Table 9. First ionisation energy of some elements
Element	IE (kJ/mol)
nitrogen	1402
silicon	787
iodine	1008
chromium	653